Task: estimate the PBEsol result for Hf3TiN4 in P4/mmm.
Answer: c33 617.7 GPa, c44 131.4 GPa, Poisson's ratio from the Hill-averaged bulk and shear moduli 0.247, isotropic aggregate VP 6.530 km s⁻¹, transverse elastic wave velocity in the polycrystal 3.785 km s⁻¹ and θD from elastic constants 563.2 K

Q: What does PBE+D3 give for NaInSe2 in R-3m (under an applied pressure of 2 GPa)?
A: The mean atomic volume is 22.9 Å³ per atom.
As measured, NaInSe2 (R-3m) at ambient pressure has a volume of 23.79 Å³/atom (diffraction).

Q: What does r2SCAN with spin-orbit coupling give for CuHg2S2I in Cmc2_1?
A: The valence-band-edge Rashba constant calculated with r²SCAN is 0.54 eV Å and the valley splitting at the valence band maximum (r2SCAN) is 0.000 meV.

Task: estimate the r2SCAN result for Rb2GeCl2F4 in I4/mmm.
Answer: net magnetic moment μ 0.00 Bohr magnetons per atom